Bi2W3O10(TeO3)2 (space group C2/c)
functional: r²SCAN
constant-volume heat capacity at 50 K: 99 J/(mol K)
constant-volume heat capacity at 100 K: 212 J/(mol K)
constant-volume heat capacity at 200 K: 359 J/(mol K)
constant-volume heat capacity at 298 K: 437 J/(mol K)
constant-volume heat capacity at 600 K: 529 J/(mol K)
constant-volume heat capacity at 1000 K: 557 J/(mol K)

gamma-CuI (space group F-43m)
functional: PBEsol
mean coefficient of linear thermal expansion at T = 300 K: 13.28 ppm/°C
Grüneisen coefficient at a temperature of 300 K: 1.300
isobaric heat capacity at 300 K: 49.30 J/(mol K)
absolute entropy at 298.15 K: 88.78 J/(mol K)
observed: linear thermal expansion coefficient = 19.2 10⁻⁶/K, heat capacity = 54.06 J/(mol K) (powder, 298.15 K, low-temperature data of King et al.), standard entropy = 96.6 J/(mol K) (298.15 K, from the low-temperature data reported by King et al.)

CaCoGa5 (space group P4/mmm)
functional: r²SCAN
E_hull: 71 meV per atom
cohesion energy: 3.30 eV/atom
N(E_F): 0.36 per eV per atom
bare Sommerfeld coefficient: 5.88 mJ/(mol K²)
crystallographic density D_x: 6.22 g/cm^3

YC2 (space group C2/m)
functional: r²SCAN
E_hull: 33 meV per atom
cohesion energy: 6.83 eV/atom
N(E_F): 0.09 per eV per atom
bare Sommerfeld coefficient: 0.63 mJ/(mol K²)
crystallographic density D_x: 4.73 g/cm^3
observed: YC2 (I4/mmm): Sommerfeld coefficient = 2.79 mJ/(mol K²) (by heat capacity), density = 4.58 g/cm³ (X-ray density); YC2 (tetragonal, I4/mmm): cohesive energy = 6.81 eV per atom (atomization energy from thermochemical data at 298 K)

Ti5GaSb3 (space group P63/mcm)
functional: a learned potential, harmonic, on a structure that the potential relaxed and DFT didn't
upper-to-lower edge frequency ratio of the lowest phonon band gap (machine-learning potential, 1 if no gap): 1
zero-point energy from a machine-learned potential: 35.2 meV per atom
MLIP vibrational entropy S_vib at 298 K: 270.0 J/(mol K)

NiPdGa (space group Pnma)
functional: r²SCAN
E_hull: 43 meV per atom
cohesion energy: 4.31 eV/atom
N(E_F): 0.51 per eV per atom
bare Sommerfeld coefficient: 3.57 mJ/(mol K²)
crystallographic density D_x: 9.91 g/cm^3

MnNi12Ge3 (space group P4/mmm)
functional: r²SCAN
E_hull: 12 meV per atom
cohesion energy: 4.64 eV/atom
N(E_F): 0.61 per eV per atom
bare Sommerfeld coefficient: 23.0 mJ/(mol K²)
crystallographic density D_x: 9.15 g/cm^3

MgNbGa2 (space group P4/mmm), lattice fixed to that of MgZrGa2
functional: PBEsol+DMFT
electronic specific heat coefficient C_el/T: 5.720 mJ/(mol K²)

La2Au5Al5 (space group Pmmm)
functional: r²SCAN
E_hull: 57 meV per atom
cohesion energy: 4.29 eV/atom
N(E_F): 0.32 per eV per atom
bare Sommerfeld coefficient: 9.0 mJ/(mol K²)
crystallographic density D_x: 9.77 g/cm^3
E_form (SOC): -0.736 eV/atom

Sr2TiAlO6 (space group Fm-3m)
functional: PBEsol
min. optical phonon freq. at Γ (imag. as negative): 144.4 cm⁻¹
mean coefficient of linear thermal expansion at T = 300 K: 9.509 ppm/°C
Grüneisen coefficient at a temperature of 300 K: 1.676
isobaric heat capacity at 300 K: 204.7 J/(mol K)
absolute entropy at 298.15 K: 201.8 J/(mol K)

Pt2Ag8Au (space group C2/m)
functional: r²SCAN
E_hull: 24 meV per atom
cohesion energy: 3.46 eV/atom
N(E_F): 0.30 per eV per atom
bare Sommerfeld coefficient: 7.8 mJ/(mol K²)
crystallographic density D_x: 13 g/cm^3
E_form (SOC): -0.019 eV/atom

Hf3C2P (space group P63/mmc)
functional: r²SCAN
E_hull: 1 meV per atom
cohesion energy: 7.49 eV/atom
N(E_F): 0.22 per eV per atom
bare Sommerfeld coefficient: 3.12 mJ/(mol K²)
crystallographic density D_x: 11.48 g/cm^3
E_form (SOC): -1.202 eV/atom